Calculated properties

[r2SCAN meta-GGA] AgSeS (space group No. 160): bare plasma frequency ωpl = 4.77 eV, rms electron group velocity at EF = 6.56 ×10⁵ m/s, interconnect figure of merit ρλ = 14.7 ×10⁻¹⁶ Ω m², lowest plasma frequency ωp = 4.59 eV, largest principal plasma frequency = 5.12 eV, figure of merit ρλ along the optimal transport axis = 12.6 ×10⁻¹⁶ Ω m²
[HSE06 hybrid DFT] Ga5InN6 (space group No. 26): calculated Eg = 2.61 eV
[r²SCAN with independent particles and HSE06's gap, at 589 nm] Ti2PbO6 (space group No. 60), gap: HSE06, wavelength: 589, thickness: 500: sub-direct-gap refractive index n(589 nm) = 2.507, Δn at 589 nm (for hν < direct Eg) = 0.132
[r²SCAN+rVV10] SnTlBr3 (space group No. 161): atomic volume = 34.4 Å³ per atom
[DD-r²SCANH with spin-orbit coupling] GaAlTe2 (space group P-6m2): DD-r2SCANH minimum direct gap minus fundamental gap = 0.67 eV
[r²SCAN+rVV10] C3H4BrN3O3Pb (space group No. 33): Vzz(Pb) = -6.99 ×10²¹ V/m², EFG asymmetry parameter η at the Pb site = 0.72, Vzz(Br) = 8.64 ×10²¹ V/m², EFG asymmetry parameter η at the Br site = 0.82, unsigned quadrupole coupling constant (QCC) of Br = 64.5 MHz, highest NQR transition frequency for Br = 35.7 MHz
[SG4] Bi2Sb2Ga2Te9 (space group C2/m) (remark: doubtful: it includes the strain energy of another functional's geometry): ΔEf = -0.14 eV per atom
[r2SCAN meta-GGA] SnMgCuS4 (space group No. 74): B0 = 74 GPa
[r²SCAN+rVV10] cubic HfRu(110)/cubic PbSe(100) interface (remark: this method failed a lab check: work of separation): work of separation W_sep = 2.26 J m⁻²
[PET-MAD-S 1.6 (machine-learned potential)] SnTi2 (space group No. 194), under 4 GPa: minimum optical phonon frequency ω_min at the Γ point (imaginary modes negative) = 93.14 cm^-1
[r²SCAN with HSE06 band edges] Sr6ZrO8 (space group Fm-3m), Sr on Zr's site, in the growth that favours it most: formation energy at the VBM for charge state -1 = 4.30 eV, formation energy at the VBM for charge state -2 = 6.10 eV
[HSE06+SOC] CdHgTe2 (space group No. 31), hole-type charge carriers: Seebeck coefficient (1e+18 cm⁻³ doping, 300 K) = 401 μV K⁻¹, Seebeck coefficient (1e+19 cm⁻³ doping, 300 K) = 227 μV K⁻¹, Seebeck coefficient (1e+20 cm⁻³ doping, 300 K) = 99 μV K⁻¹, Seebeck coefficient (1e+21 cm⁻³ doping, 300 K) = 25 μV K⁻¹
[r²SCAN+rVV10 with HSE06 band edges] CdI2-type zirconium diselenide, lithium at an interstitial site, defect formation energy minimized over growth conditions: formation energy for EF in the middle of the band gap = -0.51 eV
[r²SCAN+rVV10 and r²SCAN] C16H10CdCl2N10S2 (space group P-1): ν of the strongest IR band = 2115 cm^-1, highest infrared intensity among the vibrational modes = 2238 km/mol, total integrated IR intensity = 7642 km/mol, max. polar LO freq. = 3275 cm^-1
[r²SCAN+rVV10] amorphous Hf17.5Y7.3Al6.2La5.5O63.5 (remark: a learned potential made the glass; this method failed its lab check; its conductivities tend to be low): Allen–Feldman κ at 600 K = 0.950 W m⁻¹ K⁻¹
[HSE06 hybrid DFT] B1 aluminum nitride, ε_biax = -1.2% in the (001) plane: calculated Eg = 6.09 eV; vs lab value: unstrained AlN (wurtzite, P63mc): band gap = 6.2 eV (300 K, direct)
[r2SCAN meta-GGA] Na2Cu(SO4)2·6H2O (space group No. 14): saturation magnetization = 0.039 T
[a hybrid's calculation of manganese's light (HSE06 ΔSCF on r²SCAN+U's structure, scaled to measurement)] ZnMg2S3 (space group No. 36), ion: Mn2+, site: Zn: Eem(Mn²⁺) = 2.167 eV
[r²SCAN+U] YFeF5 (space group C2/c): shortest Fe–F bond length = 1.98 Å, shortest Y–F bond length = 2.15 Å
[r2SCAN meta-GGA] GaMn6ZrSi5 (space group No. 187): average energy of a set of vacancies = 2.46 eV
[r²SCAN+rVV10] γ-barium pentafluoroaluminate (space group No. 4): calculated density = 4.69 g cm⁻³, ΔE vs. competing phases = 10 meV per atom, cohesive energy = 5.59 eV per atom; vs lab value: BaAlF5 (α, orthorhombic, P212121): density = 4.53 g/cm³ (powder)
[r²SCAN+rVV10] SnHgTl2Te4 (space group No. 121): ΔEf = -0.29 eV per atom
[r2SCAN meta-GGA] SrCa3Cu2O6 (space group Cm): me* (DOS) = 5.0 m₀, effective density of states for electrons at room temperature = 2.8e+20 cm⁻³, energy difference from the first conduction band to the next with the same spin = 0.12 eV, mh* = 0.84 m₀, density-of-states mass md* for holes = 3.5 m₀, valence band effective density of states Nv at room temperature = 1.6e+20 cm⁻³
[r2SCAN meta-GGA] Al3Sc9N2(10-11) (space group No. 164), terminated by Sc6N2 over Sc3Al3: work function = 3.45 eV